With DFT (r2SCAN), we obtain for La3ScSn2 (Immm) a saturation magnetization of 0.13 T and a spin polarisation at the Fermi level of 37 %.

With DFT (r2SCAN), we obtain for Sc2CrGa3 (P63/mmc) a saturation magnetization of 0.35 T and a spin polarisation at the Fermi level of -50 %.

Calculations on IrNiYb (Imma) with DFT (r2SCAN) yield a saturation magnetization of 0.099 T and a spin polarisation at the Fermi level of -62 %.

Calculations on W2NiLa2Ra2O12 (R-3m) with r2SCAN+U yield a saturation magnetization of 0.089 T.

With r2SCAN+U+rVV10, we obtain for NpCuI6 (C2/m) a saturation magnetization of 0.076 T.

Calculations on Cu2ScY2 (P4/mbm) with DFT (r2SCAN) yield a saturation magnetization of 0.18 T and a spin polarisation at the Fermi level of 13 %.

With r2SCAN+rVV10, we obtain for Ce2OBr3 (C2/m) a saturation magnetization of 0.071 T.

With r2SCAN+rVV10, we obtain for GeMoTe6 (C2/m) a saturation magnetization of 0.053 T and a spin polarisation at the Fermi level of 5 %.

With r2SCAN+U, we obtain for NiO (Fm-3m) a saturation magnetization of 0.00 T and an energy by which FM order is favored over the best competing order of -110 meV per magnetic atom.

Calculations on YScNi (C2/m) with DFT (r2SCAN) yield a saturation magnetization of 0.056 T and a spin polarisation at the Fermi level of 7 %.

Calculations on WRb3I2F6 (C2/m) with r2SCAN+U yield a saturation magnetization of 0.030 T.

Calculations on CaFeVP4O14 (P1) with r2SCAN+U yield a saturation magnetization of 0.13 T.

With DFT (r2SCAN), we obtain for FeScP (P21/m) a saturation magnetization of 0.54 T and a spin polarisation at the Fermi level of -62 %.

With r2SCAN+rVV10, we obtain for NpRbCl2F6 (Immm) a saturation magnetization of 0.097 T.

Calculations on K3CaPu2O6 (C2/m) with DFT (r2SCAN) yield a saturation magnetization of 0.52 T.

Calculations on Am5CeN6 (C2/m) with DFT (r2SCAN) yield a saturation magnetization of 1.91 T and a spin polarisation at the Fermi level of 100 %.

Calculations on GaCa6Si2 (Immm) with DFT (r2SCAN) yield a saturation magnetization of 0.069 T and a spin polarisation at the Fermi level of 71 %.

Calculations on MnNbGe (Pnma) with DFT (r2SCAN) yield a saturation magnetization of 0.60 T and a spin polarisation at the Fermi level of 11 %.

With r2SCAN+U, we obtain for NpPbK2Cl8 (P2/m) a saturation magnetization of 0.085 T.

When CrAgSe2 (R3m) is measured, the saturation moment per atom is 0.7 μB (hexagonal delafossite-type, polar R3m, single crystal, in a saturating field, pulsed-field magnetization). With DFT (r2SCAN), we obtain for CrAgSe2 (R3m) a saturation magnetization of 0.44 T.

With r2SCAN+U, we obtain for Ce2RbBr6 (C2/c) a saturation magnetization of 0.096 T.

With DFT (r2SCAN), we obtain for GaPdZr6 (Pm-3) a saturation magnetization of 0.028 T and a spin polarisation at the Fermi level of -4 %.

With r2SCAN+U, we obtain for MnLa2SbO7 (Imma) a saturation magnetization of 0.31 T.

Calculations on VCs3F6 (R-3m) with r2SCAN+U yield a saturation magnetization of 0.11 T.